Compound  Space group  System  lab value  Functional  Result
AlGa3SSe3  P3m1  at a pressure of 4.5 GPa  -  vdW-DF2  computed minimum vertical band gap 1.398 eV
O2S  P212121  -  -  r2SCAN+D3(BJ)  computed minimum vertical band gap 3.182 eV
(11-20)-oriented CdPb3S2Se2 surface  R-3m  4.2 Å thick layer  -  HSE06  computed minimum vertical band gap 2.749 eV
As3I4PTe4  P3m1  -  -  r2SCAN+D4  computed minimum vertical band gap 1.167 eV
BiO2  C2/c  -1.5% (100) biaxial strain  unstrained BiO2 (C2/c): band gap 2.0 eV (powder)  HSE06  computed minimum vertical band gap 2.671 eV; strain energy per atom 3.720 meV per atom; mean in-plane normal stress in the tension-positive convention -2.463 GPa
AgBaScSe3  P21/m  +0.8% (001) biaxial strain  -  SCAN0  computed minimum vertical band gap 2.548 eV
Ba3GeS4  P4/mmm  -  -  HSE06  computed minimum vertical band gap 1.957 eV
Al8P7As  F-43m  on the lattice of Ga8P7As  -  HSE06  computed minimum vertical band gap 2.097 eV
Al4Sb5Sc  I-4  -  -  B1WC  computed minimum vertical band gap 2.209 eV
Ba2KOSb  P4/mmm  -  -  HSE06  computed minimum vertical band gap 0.869 eV
ScB3N4  P-43m  -  -  RS-DDH  computed minimum vertical band gap 4.839 eV
CaCs2Mn2Te4  C2/m  +1.6% (010) biaxial strain  -  HSE06  computed minimum vertical band gap 2.842 eV; maximum spin magnetic moment on a single atom 4.441 Bohr magnetons